HSE06 run on MnFe₂Si (space group No. 225), +1.6% biaxial strain in the (110) plane (remark: doubtful) finished: volume = 12.4 Å³/atom; vs measured: unstrained MnFe2Si (Fm-3m): volume 10.92 Å³/atom (diffraction)